[PBE] CaCN₂ (space group R3̄m, #166): volume = 14.9 Å³/atom; vs expt.: volume 14.54 Å³/atom (diffraction)
[r²SCAN] Mg₂Rh₄TlSn (space group P4/mmm, #123): volume = 15.8 Å³/atom